First-principles data

HSE06 with spin–orbit coupling run on rhombohedral In3ScS6 in R3, #146, holes finished: S at carrier concentration 1e+18 cm⁻³ and T = 300 K = 630 μV K⁻¹, S at carrier concentration 1e+19 cm⁻³ and T = 300 K = 433 μV K⁻¹, S at carrier concentration 1e+20 cm⁻³ and T = 300 K = 244 μV K⁻¹, S at carrier concentration 1e+21 cm⁻³ and T = 300 K = 99 μV K⁻¹
r2SCAN run on YSc4In15 in P4/mmm finished: average interband contribution to Im(ε) in the 800–2500 nm range = 35
r2SCAN run on Ti3Co2Rh in P4/mmm finished: dip position in the reflection spectrum = 740 nm, reflectivity at the bottom of the spectral dip = 44 %
r2SCAN run on orthorhombic In6Co5 in Immm, #71 finished: mean net atomic charge of Co from Bader analysis = -0.30 e, mean net atomic charge of In from Bader analysis = 0.25 e
r2SCAN+U+rVV10 run on CoGa2Cl8 in C2/c finished: Weiss constant θ = -1.6 K
PBE0 run on orthorhombic Si2N2O in Cmc2_1, #36, (Al_Si–v_O) defect complex (remark: at or just beyond a band edge in HSE06) finished: ε(-1/-2) − Ev = 7.15 eV, Ec − ε(-1/-2) = 0.21 eV
HSE06 with spin–orbit coupling run on monoclinic C2H6N4NaO4P in C2/c, #15, holes (remark: The holes are so heavy that they may hop rather than move in bands, which the calculation assumes) finished: S at carrier concentration 1e+18 cm⁻³ and T = 300 K = 722 μV K⁻¹, S at carrier concentration 1e+19 cm⁻³ and T = 300 K = 523 μV K⁻¹, S at carrier concentration 1e+20 cm⁻³ and T = 300 K = 324 μV K⁻¹, S at carrier concentration 1e+21 cm⁻³ and T = 300 K = 123 μV K⁻¹
r2SCAN with spin–orbit coupling run on hexagonal Ru2B3 in P6_3/mmc, #194 (remark: The undoped crystal's own electrons and holes change the coefficient by 10 μV/K or more up to 10²¹ per cm³ at 300 K, up to 10²¹ at 600 K and up to 10²¹ at 900 K, and the second set's often at heavier doping and lower temperature too. Those values hang on the overlap, and on giving electrons and holes the same relaxation time. r2SCAN can close a real gap) finished: intrinsic c-axis thermopower at 600 K = 11 μV K⁻¹, intrinsic c-axis thermopower at 900 K = 15 μV K⁻¹
r2SCAN with spin–orbit coupling run on Bi2Ge3Te6 in R3m, holes (remark: The undoped crystal's own electrons and holes change the coefficient by 10 μV/K or more up to 10²⁰ per cm³ at 300 K, up to 10²⁰ at 600 K and up to 10²⁰ at 900 K, and the second set's often at heavier doping and lower temperature too. Those values, of which some even have their sign reversed, hang on the overlap, and on giving electrons and holes the same relaxation time. r2SCAN can close a real gap. HSE06 gives these bands no gap) finished: S at carrier concentration 1e+18 cm⁻³ and T = 600 K = -18 μV K⁻¹, S at carrier concentration 1e+20 cm⁻³ and T = 600 K = 14 μV K⁻¹, S at carrier concentration 1e+21 cm⁻³ and T = 600 K = 26 μV K⁻¹
HSE06 run on DyIrSi3 in I4mm finished: ni(300 K) = 3.5e+21 cm^-3, ni(600 K) = 3.5e+21 cm^-3, ni(900 K) = 3.5e+21 cm^-3
r2SCAN run on orthorhombic Sn4Pd2LaBa in Amm2, #38 finished: absorptive part of the interband relative permittivity at 0.5 eV = 44, absorptive part of the interband relative permittivity at 0.75 eV = 27, absorptive part of the interband relative permittivity at 1 eV = 18, absorptive part of the interband relative permittivity at 1.25 eV = 15, absorptive part of the interband relative permittivity at 1.5 eV = 15, absorptive part of the interband relative permittivity at 2 eV = 14
HSE06 with spin–orbit coupling run on tetragonal SnBe2SiP4 in I-4, #82, electron carriers finished: max. power factor/τ (T = 300 K) = 10 ×10¹⁰ W/(m K² s), max. power factor/τ (T = 600 K) = 31 ×10¹⁰ W/(m K² s), max. power factor/τ (T = 900 K) = 60 ×10¹⁰ W/(m K² s)
r2SCAN run on Hf3Zr3PtBi2 in P-62m finished: ħω_p = 3.25 eV, Fermi-surface rms average of vF = 4.04 ×10⁵ m/s, ρ0λ product = 19.2 ×10⁻¹⁶ Ω m², minimum plasma frequency = 1.52 eV, highest plasma frequency ωp in any direction = 5.21 eV, ρ0λ along the best axis = 7.49 ×10⁻¹⁶ Ω m²
r2SCAN+rVV10 run on orthorhombic InBaSb in Pnma, #62 finished: absorptive part of the interband relative permittivity at 0.5 eV = 19, absorptive part of the interband relative permittivity at 0.75 eV = 7.9, absorptive part of the interband relative permittivity at 1 eV = 4.9, absorptive part of the interband relative permittivity at 1.25 eV = 6.7, absorptive part of the interband relative permittivity at 1.5 eV = 10, absorptive part of the interband relative permittivity at 2 eV = 17
r2SCAN run on tetragonal RuCoYP2 in I-4m2, #119 finished: volume = 14.5 Å^3/atom
PBEsol run on tetragonal Mg2CaH6 in P4/mmm, #123 finished: lowest zone-center optical phonon frequency (negative if imaginary) = 158.4 cm^-1, average high-frequency dielectric constant = 4.034, long-wavelength refractive index n∞ averaged over polarisation directions = 2.009, birefringence n∥ − n⊥ relative to the optic axis = -0.146
r2SCAN+rVV10 run on Sc6Zr2S9 in P-31m finished: calculated VBM–CBM gap = 0.00 eV
r2SCAN with spin–orbit coupling run on monoclinic Pd2Ni5Co2 in C2/m, #12 finished: magnetic hardness parameter κ = 0.37, BH_max limit = 137 kJ/m³, spin magnetization = 0.92 T
PBEsol run on θ-Al2O3 in C2/m, #12, -1.5% axial strain along [010] at fixed cross-section finished: lowest zone-center optical phonon frequency (negative if imaginary) = 181.8 cm^-1, average high-frequency dielectric constant = 3.195, long-wavelength refractive index n∞ averaged over polarisation directions = 1.787 [experiment: unstrained Al2O3 (phase not stated): electronic permittivity 3.1 (square of refractive index), refractive index 1.765 (calcined alumina, at least 99.1% pure)]
r2SCAN run on rhombohedral VSc6O12 in R-3, #148 finished: scandium 3d density of states at the Fermi energy per eV per scandium atom = 0.048, vanadium 3d density of states at the Fermi energy per eV per vanadium atom = 0.050, oxygen 2p density of states at the Fermi energy per eV per oxygen atom = 0.64
r2SCAN run on orthorhombic Ni2GeSi in Pmc2_1, #26 finished: ħΩ_p = 5.3 eV, rms Fermi velocity = 0.72 ×10⁶ m/s, ω_log = 21 meV, ħω̄_2 = 25 meV, Eliashberg function moment 2∫ω α²F(ω) dω = 140 meV², phonon energy ħω where cumulative λ(ω) reaches λ/2 = 21 meV
r2SCAN+rVV10 run on tetragonal Cd2AsBr in I-42d, #122 finished: electron DOS effective mass = 0.11 mₑ, effective density of states in the conduction band at 300 K = 9.3e+17 cm^-3, E_CB2 − E_CB1 = 2.07 eV, mh* = 1.1 mₑ, hole density-of-states effective mass = 3.3 mₑ, effective density of states for holes at T = 300 K = 1.5e+20 cm^-3
r2SCAN+U run on cubic Pu3PdK4O12 in Im-3m, #229 finished: n(K 3p) per atom summed over filled states = 6.0, occupied K 3p band center relative to the valence band maximum = -12.30 eV, n(Pd 4d) per atom summed over filled states = 8.4, occupied Pd 4d band center relative to the valence band maximum = -2.39 eV, n(Pu 6d) per atom summed over filled states = 1.6, occupied Pu 6d band center relative to the valence band maximum = -3.77 eV
r2SCAN run on cubic GaCuTiSc in F-43m, #216 finished: absorptive part of the interband relative permittivity at 0.5 eV = 80, absorptive part of the interband relative permittivity at 0.75 eV = 38, absorptive part of the interband relative permittivity at 1 eV = 30, absorptive part of the interband relative permittivity at 1.25 eV = 28, absorptive part of the interband relative permittivity at 1.5 eV = 26, absorptive part of the interband relative permittivity at 2 eV = 12
r2SCAN run on orthorhombic Al2Sc5Te2 in Cmce, #64, neutral v_Te, Te-rich regime finished: defect formation energy (no ionic relaxation) = 4.22 eV, change in net magnetic moment = 0.4 μB
r2SCAN+U run on BaLaCrO4 in I4mm finished: electron effective mass in the ab plane = 0.59 mₑ, c-axis electron effective mass = 0.98 mₑ
r2SCAN run on hexagonal LaS in P6_3/mmc, #194 finished: K0 = 77 GPa [experiment: LaS (Fm-3m): bulk modulus 89 GPa (powder, synchrotron X-ray diffraction in a diamond anvil cell)]
r2SCAN run on Hg-1212 (HgCu2CaBa2O6), T = 300 K finished: κph ∥ a = 3.9 W/(m K), b-direction phonon thermal conductivity kph = 3.9 W/(m K), lattice thermal conductivity along [001] = 2.4 W/(m K)
HSE06 run on monoclinic MnNaI3 in P2_1/m, #11 finished: calculated VBM–CBM gap = 3.65 eV
r2SCAN run on Nb2CrMn5B2 in P4/mbm finished: resistivity × MFP, worst axis = 34.3 ×10⁻¹⁶ Ω m², spin polarisation of the current = 41 %
r2SCAN+rVV10 run on monoclinic CdHgCl4 in C2/m, #12 finished: electron effective mass m* = 0.44 mₑ
r2SCAN run on tetragonal Ti8N5 in P-4m2, #115 finished: volume = 11.5 Å^3/atom